| Compound | Space group | System | Functional | Remark | Result | lab value |
|---|---|---|---|---|---|---|
| Ti19O30 | P1 | - | r²SCAN+U | - | C11 296 GPa; C12 139 GPa; C13 135 GPa; C22 245 GPa; C23 132 GPa; C33 270 GPa | - |
| monoclinic Ca4Ta2O9 | P21/c, No. 14 | Ta_Ca center, site 2d at 0.5 0 0.5, in the growth that favours it most | r²SCAN with HSE06 band edges | further charges may be stable | defect formation energy at mid-gap -4.09 eV | - |
| monoclinic ZrTe3(001)/cubic LaTe(100) interface | - | - | r²SCAN+rVV10 | - | ideal work of separation 1.13 J/m^2; minimum interfacial distance 3.16 Å; work function of ZrTe3 minus that of LaTe 2.07 eV | - |
| tetragonal Cs2CuMnCl6 | P4/nmm, No. 129 | - | r²SCAN+U+rVV10 | - | rms thermal displacement of Cl atoms parallel to c at 298 K 0.139 Å; root mean square atomic displacement (Cl, ⊥ c, 298 K) 0.125 Å | - |
| Cu2Al2Se2TeS | P1 | - | PBEsol | - | cell volume per atom 21.7 Å³ per atom | - |
| orthorhombic PtSn4 | Ccce, No. 68 | -0.5% uniaxial strain along [100] | PBEsol | - | cell volume per atom 23.4 Å³ per atom | unstrained PtSn4 (Ccce): volume 23.39 Å³/atom (diffraction) |
| orthorhombic RbMoO3(IO3) | Pna21, No. 33 | Ba_Rb center, in equilibrium with the phases into which the crystal would decompose | r²SCAN with HSE06 band edges | further charges may be stable | defect formation energy at mid-gap 0.66 eV | - |
| cubic TiTaMnNi | F-43m, No. 216 | +1% biaxial strain in the (001) plane | PBEsol | - | cell volume per atom 13.5 Å³ per atom | - |